First-principles data

With r2SCAN+U, we obtain for Ca3NiTiO6 (space group R-3c) an energy above the ground-state hull of 68 meV/atom and a mass density of 4.08 g cm⁻³.
With r2SCAN+rVV10, we obtain for Sr4Ga8Ge15 (space group R3, No. 146) (temperature: 300) a max. principal κ_L (300 K, BTE, r2SCAN) of 0.55 W/(m K), an isotope-pure κ_ph at T = 300 K, averaged over directions (BTE, r2SCAN) of 0.51 W/(m K), a four-phonon contribution to the total scattering rate of heat-carrying phonons at 300 K (BTE, r2SCAN) of 15.9 %, a mean free path above which phonons carry half of the heat at 300 K (Boltzmann transport, r²SCAN) of 3.2 nm, a r2SCAN phonon thermal conductivity in the a direction at 300 K from Boltzmann transport theory of 0.49 W/(m K) and a b-axis κ_l at T = 300 K obtained by solving the BTE with the r²SCAN functional of 0.49 W/(m K). When Sr4Ga8Ge15 (type I clathrate, Pm-3n) is measured, the thermal conductivity is 0.9 W/(m K) (298 K).
With DFT-PBEsol, we obtain for cubic KNbO3 (under 12 GPa) a mean atomic volume of 12.0 Å³/atom. As measured, KNbO3 (P4mm) at ambient pressure has a volume of 12.98 Å³/atom (diffraction).
Calculations on Li3AlSiO5 (space group Pna21, No. 33) with DFT-r2SCAN (remark: signs depend on the cell's orientation) yield an electronic contribution to the electro-optic coefficient r33 of 0.49 pm/V, an electronic contribution to the electro-optic coefficient r42 of -0.13 pm/V, an electronic contribution to the electro-optic coefficient r23 of -0.13 pm/V, an electronic contribution to the electro-optic coefficient r51 of -0.04 pm/V and an electronic contribution to the electro-optic coefficient r13 of -0.04 pm/V.
With DFT-PBEsol, we obtain for BaCuZnIn (space group R3m, No. 160) (in the unit cell of BaPtZnIn) a phonon-induced electrical resistivity parallel to the basal plane at 300 K of 29.34 μΩ-cm, a phonon-limited resistivity along the c axis at 300 K of 85.33 μΩ-cm, a λ_e-ph of 0.648 and an electronic mean free path at T = 300 K of 5.609 nm.
Calculations on Sc2HfZn2 (space group Cmcm, No. 63) with DFT-r2SCAN yield a reflectivity at 450 nm of 52 %, a reflectivity at 550 nm of 51 %, a reflectivity at 633 nm of 52 % and a reflectivity at 650 nm of 52 %.
Calculations on CeMnBr6 (space group P-31m, No. 162) with r2SCAN+U+rVV10 yield an E_form of -1.51 eV atom⁻¹.
Calculations on Ti3Ni12Sn (space group P4/mmm, No. 123) with DFT-r2SCAN yield a hyperbolic window width of 0.00 eV and an avg. Im ε_inter for λ from 800 to 2500 nm of 45.